Simulation summary

* TiNiRhAu (Pmmm): r²SCAN volume-normalised absorption cross-section of a small spherical particle in water over 400–700 nm 7.0 μm²/μm³, volume-normalised absorption cross-section of a small spherical particle in water over 700–1350 nm 1.8 μm²/μm³
* Mg2ZnAl (Cm): r²SCAN ε2^inter(3 eV) 5.6, ε2^inter(5 eV) 1.2
* Co2NbGa (Fm-3m): r²SCAN atomic volume 13 Å^3/atom [experiment: volume = 13.17 Å³/atom (diffraction)]
* LaGeSbO6 (P312), wavelength: 193, thickness: 1200, diameter: 40, bias: 3, gap: HSE06, bands: semilocal: a photodiode's simulation (drift-diffusion, with HSE06's gap and AMSET on r²SCAN's bands) photodiode 3 dB bandwidth 7.17 GHz, QE at 193 nm 100 %, bandwidth-efficiency product (BEP) 7.17 GHz, photocurrent density at saturation 1320.4 A/cm²
* CoAuCuSn3 (P-3m1), (10-10) surface, 7.0 Å film: r²SCAN electronic density of states near the Fermi level (within about 0.2 eV) 0.608 states/eV per atom
* BaMoO2F4 (P1): r²SCAN calculated density 4.87 g/cm³, energy relative to competing phases -50 meV per atom, cohesive energy per atom 5.24 eV per atom
* Pb3Mn3(TeO6)(PO4)2 (P321): r²SCAN+U magnetization M 0.2 μB/atom
* NdAu2Ge2 (I4/mmm): r²SCAN ħω_p 5.20 eV, square root of the mean-square Fermi velocity 9.29 ×10⁵ m/s, bulk resistivity × electron mean free path 17.2 ×10⁻¹⁶ Ω m², ωp,min 5.04 eV, maximum plasma frequency 5.52 eV, resistivity–mean free path product along the best axis 15.0 ×10⁻¹⁶ Ω m²